First-principles data

Task: estimate the DFT-r2SCAN result for Hf4FeCoP2 (space group Pm).
Answer: C44 122 GPa, C55 88.9 GPa, C66 115 GPa, C15 -10.3 GPa, C25 6.3 GPa and C35 -12.3 GPa

Q: What does r2SCANh give for cubic dimagnesium silicide?
A: The magnetic moment per atom is 0.0 μB/atom.

Q: What does DFT-r2SCAN give for KTi(CO3)(PO4) (space group P21)?
A: The calculated electronic band gap is 3.4 eV.

Q: What does DFT-r2SCAN give for Mo4MnSi3 (space group I4/mcm, tetragonal)?
A: The Mo 4d partial density of states at the Fermi level per eV per Mo atom is 0.58, the Mn 3d partial density of states at the Fermi level per eV per Mn atom is 0.64 and the Si 3p partial density of states at the Fermi level per eV per Si atom is 0.066.

Q: What does DFT (LDA) give for YBC (space group P-6m2, hexagonal)?
A: The D(E) averaged from about 0.4 eV below to about 0.4 eV above E_F is 0.131 states/eV per atom.

Q: What does DFT-r2SCAN give for P2Te2O9 (space group Cc) (at 600 K)?
A: The lattice thermal conductivity is 1.4 W/mK, the phonon thermal conductivity of the isotopically pure crystal is 1.4 W/mK, the lattice thermal conductivity at a grain size of 100 nm is 1.3 W/mK, the phononic thermal diffusivity is 0.51 mm²/s, the C_V/V is 2.75 MJ/(m³ K) and the heat-capacity-weighted anharmonic linewidth-to-frequency ratio in percent is 5.6.

Q: What does RPA+ on r2SCAN's orbitals give for Zn migration by the interstitial mechanism in In2O3 (bixbyite, charge +2) (remark: this method missed its lab check)?
A: The migration energy for three-dimensional diffusion is 0.54 eV.

Q: What does r2SCAN + SOC give for C13H12Cl2N4OS (space group P-1, triclinic)?
A: The valence-band spin splitting Δ_v is 0.00 meV, the valence-band spin-splitting strength α_v is 0.00 eV Å, the conduction-band spin splitting Δ_c is 0.00 meV and the linear spin-splitting coefficient of the conduction band is 0.00 eV Å.

Task: estimate the r2SCAN with HSE06 band edges result for a lanthanum-on-calcium substitution (La_Ca) in CaHfTi2O7 (space group P-1, triclinic) (2i site at (0.25, 0.5, 0.5), under the growth conditions most favorable for the defect) (remark: further charges may be stable).
Answer: defect formation enthalpy with the Fermi energy at midgap -1.45 eV

Task: estimate the DFT-r2SCAN result for Cu4Au5Ge (space group P4/mmm, tetragonal).
Answer: mean Cu Bader volume 10.9 Å^3, mean Au Bader volume 18.5 Å^3 and mean Ge Bader volume 16.8 Å^3

Q: What does B3LYP give for europium titanium oxide (EuTiO3) (space group Pm-3m, cubic)?
A: The aggregate shear modulus is 113 GPa, the aggregate Young's modulus is 281 GPa, the ν_iso is 0.247, the single-crystal elastic constant C11 is 333 GPa, the single-crystal elastic constant C12 is 112 GPa and the single-crystal elastic constant C13 is 112 GPa.
Experimentally, EuTiO3 (Pm-3m) has a Young's modulus of 280 GPa (from the resonant ultrasound elastic moduli of Li et al.), a C11 of 307.2 GPa (cubic perovskite, single crystal, 288 K, resonant ultrasound spectroscopy) and a C12 of 107.1 GPa (at 288 K, by resonant ultrasound spectroscopy, on a single crystal).

Q: What does r2SCAN+rVV10 give for CaO2(001) covered by cubic GeTe(100)?
A: The ideal work of separation (W_sep) is 0.38 J m-2, the shortest interatomic distance across the interface is 3.02 Å and the dipole potential step across the interface is 0.35 eV.

Task: estimate the r2SCAN+rVV10 with HSE06 band edges result for interstitial Ti in alpha-TiNI (space group Pmmn) (in equilibrium with the phases into which the crystal would decompose) (remark: further charges may be stable).
Answer: formation energy in the 0 charge state with the Fermi level at the valence band maximum 2.29 eV

Task: estimate the DFT-r2SCAN result for Ni5Rh5Pt2 (space group C2/m).
Answer: cell volume per atom 13 Å^3/atom

Q: What does DFT-r2SCAN give for a (100) slab of Y4Co2InGe4 (space group C2/m, monoclinic) (top layer Ge, then Y)?
A: The work function φ is 3.6 eV.

Task: estimate the DFT-r2SCAN result for Sc2FeSi2 (space group C2/m).
Answer: magnetic moment per atom 0.0 μB/atom

Q: What does DFT-r2SCAN give for SrCaCd4Se6 (space group C2, monoclinic)?
A: The Ca–neighbour distance averaged over the 6 closest atoms is 2.949 Å and the Cd–neighbour distance averaged over the 6 closest atoms is 2.883 Å.

Q: What does DFT-r2SCAN give for Ru5Mn3 (space group I4/mmm, tetragonal) (remark: not the ground state; doubtful)?
A: The cell volume per atom is 14 Å^3/atom.

Task: estimate the r2SCAN+rVV10 result for AuInMoS4 (space group Pc, monoclinic).
Answer: cell volume per atom 22 Å^3/atom

Task: estimate the r2SCAN+U result for Cu2MnTi3(PO4)6 (space group P1).
Answer: spin polarization of the current 100 %

Task: estimate the DFT-HSE06 result for L12 MnPt3 (space group Pm-3m, cubic) (remark: doubtful: it includes the strain energy of another functional's geometry).
Answer: ΔE_f -0.6 eV atom⁻¹

Q: What does DFT-r2SCAN give for ScMnNiSi2 (space group I-4m2, tetragonal)?
A: The shear modulus is 66.9 GPa, the modulus of elasticity in tension is 170 GPa, the Poisson's ratio σ is 0.27, the calculated density is 4.89 g/cc, the bulk modulus B is 125 GPa and the universal elastic anisotropy (A_U) is 0.08.

Task: estimate the DFT-r2SCAN result for La4Ir3Ga16 (space group P4/mmm).
Answer: plasma frequency ω_p 2.66 eV, r.m.s. Fermi speed 5.98 ×10⁵ m/s, ρ_0 × λ 44.0 ×10⁻¹⁶ Ω m², ω_p,min 1.73 eV, largest principal plasma frequency 3.02 eV and resistivity–mean free path product along the best axis 35.1 ×10⁻¹⁶ Ω m²

Q: What does DFT-r2SCAN give for Sc5Ga3 (space group C2/m, monoclinic)?
A: The Sc 3d partial density of states at the Fermi level per eV per Sc atom is 0.94, the Ga 4s partial density of states at the Fermi level per eV per Ga atom is 0.019 and the Ga 4p partial density of states at the Fermi level per eV per Ga atom is 0.42.

Q: What does DFT-HSE06 give for TiCoNi2Ge2 (space group P4mm)?
A: The magnetic moment per atom is 0.6 μB/atom.

Q: What does DFT-r2SCAN give for ZrMoP (space group P-62m, hexagonal)?
A: The mean CLTE (1000 K) is 7.7 ppm/°C and the mean CLTE (1300 K) is 7.7 ppm/°C.

Q: What does optPBE-vdW give for LiCu2GaS4 (space group Fmm2, orthorhombic)?
A: The D(E) averaged from about 0.4 eV below to about 0.4 eV above E_F is 0.678 states/eV per atom.

Q: What does r2SCAN + SOC give for YSc2Fe (space group P4/mmm, tetragonal)?
A: The m_orb(Sc) for M ∥ c is -0.003 μ_B and the Sc orbital magnetic moment (spin quantization axis along a) is -0.003 μ_B.

Q: What does DFT-r2SCAN give for Ruddlesden-Popper Sr3Co2O7?
A: The Curie point temperature is 634 K, the magnetic transition temperature from mean-field theory (MFT) is 1220 K, the θ_CW is 1220 K and the spin-wave bandwidth is 545 meV.

Task: estimate the DFT-r2SCAN result for dibarium trisilicate (Ba2Si3O8) (space group P21, monoclinic).
Answer: bulk-to-shear modulus ratio 1.80, longitudinal wave speed c_L 5.25 km/s, transverse acoustic velocity 2.96 km/s, v_m 3.30 km/s, T_D 392 K and minimum phonon thermal conductivity 0.99 W/mK

Task: estimate the r2SCAN+rVV10 result for amorphous In-W-O (cation ratio In:W = 90:10) (remark: a learned potential made the glass).
Answer: harmonic phonon specific heat at 500 K 0.404 kJ/(kg K) and harmonic phonon specific heat at 600 K 0.416 kJ/(kg K)

Task: estimate the DFT-r2SCAN result for Sc3PdAuIn3 (space group P-6, hexagonal).
Answer: real permittivity ε′ at 633 nm -4.0 and optical dielectric constant (imaginary part, 633 nm) 18